Compound, Symmetry, Case, Theory, Remark, Result, expt.
potassium dichloroiodate(I), P2₁/c, -, r2SCAN+rVV10, -, m_e* (14° from [101̄]) 2.1 m_e; effective mass of electrons along the crystallographic b axis 4.1 m_e; m_e* (7° from [101]) 12 m_e, -
ZnSn0.875Ge0.125P2, I-42d, random alloy, HSE, -, computed band gap 1.69 eV, -
Sc2S2Te, Immm, -, PET-OMat-S (machine-learned potential), -, lowest optical phonon frequency at Γ (imaginary shown as negative) 36.30 cm-1, -
Ni₃Cs₂S₄, P6₃/mmc, "Ba_Cs defect, at the allowed chemical potentials that minimize its formation energy", r2SCAN+rVV10 with HSE06 band edges, further charges may be stable, formation energy E_f of the defect with charge +1 for a Fermi level at the top of the valence band -0.07 eV, -
thorium oxysulfide, P4/nmm, at T = 300 K, r²SCAN, -, κ_lat 10 W/(m K); κ_L (isotopically pure) 10 W/(m K); lattice thermal conductivity at a crystallite size of 100 nm 6.1 W/(m K); phonon thermal diffusivity 5.0 mm²/s; C_V 2.03 MJ/(m³ K); C_v-weighted anharmonic phonon linewidth as % of frequency 1.4, -
La₂PBr₂, P3̄m1, -, r2SCAN+rVV10, -, wavelength at the reflectance minimum 560 nm; minimum reflectance of the dip 13 %, -
C₁₄H₂₈CoN₂O₁₂, P1̄, -, r2SCAN+U+rVV10 shifted to the HSE06 gap, -, n_∞ 1.66; ε_inf 2.75; index of refraction n for 589 nm light 1.69; zero-frequency electronic birefringence Δn(0) 0.279; Δn(589 nm) 0.317; constringence 28, -
KInO2, P63/mmc, -1% biaxial strain in the (11-20) plane, r²SCAN, -, static dielectric constant 9.3, -
Sc₅SbTe₄, Immm, -, r2SCAN+rVV10, -, elastic stiffness constant C11 115 GPa; elastic stiffness constant C12 21.0 GPa; elastic stiffness constant C13 72.3 GPa; elastic stiffness constant C22 173 GPa; elastic stiffness constant C23 20.9 GPa; elastic stiffness constant C33 114 GPa, -
GeSi₅C₆, Pmm2, cell parameters taken from SnSi₅C₆, HSE, -, computed smallest direct gap 2.232 eV, -
Ni₅PtMn₂, Pbam, "neutral v_Pt defect, relative to the pure elements, supercell of 32 atoms", WC, doubtful: it includes the strain energy of another functional's geometry, formation energy 2.85 eV, -
Mn₆Si₂B, P6̄2m, Hᵢ defect, r²SCAN, -, change in total magnetization of the cell upon insertion of one H atom 0.27 Bohr magnetons; net magnetic moment reduction caused by one added H atom -0.27 Bohr magnetons, -
monoclinic lanthanum tantalate, -, "Mo_Ta defect, substitution level 1/4", r²SCAN, -, a-axis length 7.665 Å; unit cell dimension b 5.555 Å; c 7.833 Å; ⟨d⟩ from the doped site to its 6 NNs 1.984 Å; relative change in volume per atom -0.382 %, -
aluminium niobate(101), Pbcn, -, r²SCAN, -, surface energy per unit area 1.23 J/m2, -
rhombohedral YOF, R-3m, -, r²SCAN, -, E_f -4.21 eV/atom, "formation enthalpy = -1235 kJ/mol (powder, 298 K, oxide melt drop solution calorimetry)"
AlZn, P4/mmm, "Mg_Zn defect, substitution level 1/16", r2SCAN+SOC, -, density of states within about 0.4 eV of the Fermi energy 0.314 states/eV per atom, -